DFT results

r2SCAN+U+rVV10 gives Cs3Fe2Cl9 (#12) a volume of 27.6 Å³/atom. As measured, Cs3Fe2Cl9 (P63/mmc) has a volume of 28.79 Å³/atom (diffraction).
r2SCAN gives tetragonal TlInTe2 (I4/mcm) a volume of 34.1 Å³/atom. When it is measured, the volume is 32.28 Å³/atom (diffraction).
r2SCAN predicts that TaCo2Ni (#40) has a volume of 12.0 Å³/atom.
r2SCAN predicts that Cu3VO4 (copper(I) vanadate) (#31) has a volume of 11.1 Å³/atom.